Simulation summary

formula  symmetry  case  method  theoretical bandgap energy [eV]  experiment
ordered MoSe1.5Te0.5  P3m1, trigonal  +0.8% biaxial strain in the (0001) plane  r2SCAN+rVV10  0.67  MoSe1.5Te0.5 (alloy, P63/mmc): optical gap = 1.42 eV (1 layer, photoluminescence peak)
TiO2  P3221  +0.8% uniaxial strain along [1-100]  GLLB-SC  5.83  unstrained TiO2 (phase not stated): band gap = 3.2 eV
LiSrP  P63/mmc  start: r²SCAN  GW (G₀W₀@r2SCAN)  2.51  -
AgBiSSe  P2/m, monoclinic  -  r2SCAN+D4  0.57  -